Computed values

Formula, Space group, Case, Method, Result, observed
ZnIr₆Ru, "P4/mmm, #123", -, r2SCAN, DOS at the Fermi level 0.73 per eV per atom, -
K2Cd(SeO3)2, R-3m, Cd on K's site, HSE06, (+1/0) thermodynamic transition level above the valence band edge 3.20 eV; donor ionization energy (+1/0) 2.27 eV; acceptor ionization energy (0/−1) 3.55 eV; (0/−1) thermodynamic transition level below the conduction band edge 1.92 eV; (−1/−3) thermodynamic transition level above the valence band edge 5.04 eV; (−1/−3) thermodynamic transition level below the conduction band edge 0.43 eV, -
In0.367Ga0.633N, P63mc, random alloy, HSE06, calculated energy gap including spin-orbit interaction 1.98 eV; calculated band gap bowing parameter 1.29 eV, -
RuBiTe, "P2₁/c, #14", -, r2SCAN+rVV10, magnetic moment per atom 0.00 μB per atom, -
Sc₂CuAgSe₄, "I4̄2m, #121", -0.75% uniaxial strain along [001], PET-OMAD-S (machine-learned potential), volume per atom 24.9 Å^3/atom, -
Fe6GaSi, P4/mmm, -, r2SCAN, "normalized volume derivative of the magnetic moment, (V/M)(dM/dV) 0.77; bulk modulus −V(∂P/∂V) 172 GPa", -
Li₂C₂O₄·10H₂O, "P1̄, #2", -, r2SCAN+rVV10, volume per atom 7.8 Å^3/atom, -
normal spinel Al₂MgO₄, -, -, r2SCAN-L, reflectance (589 nm) 6.976 %; refractive index n (λ = 589 nm) 1.718; Im(ñ) at 589 nm 0.000; refractive index n (λ = 193 nm) 1.963; Im(ñ) at 193 nm 0.167, "refractive index 1.71 (spinel, single crystal, at 589 nm, refractometer)"
LuSi/c-BN (110), -, -, r2SCAN, specific interfacial energy 2.69 J/m2, -
GaTe, R-3m, -, r2SCAN+D4, volume per atom 30.6 Å^3/atom, GaTe (C2/m): volume 29.94 Å³/atom (diffraction)
Ba₂GeN, "Pnma, #62", -, r2SCAN+rVV10, volume per atom 27.5 Å^3/atom, -
RuNb₄(001) surface, "C2/m, #12", 8.5 Å film, PBEsol, E_vac − EF 3.77 eV, -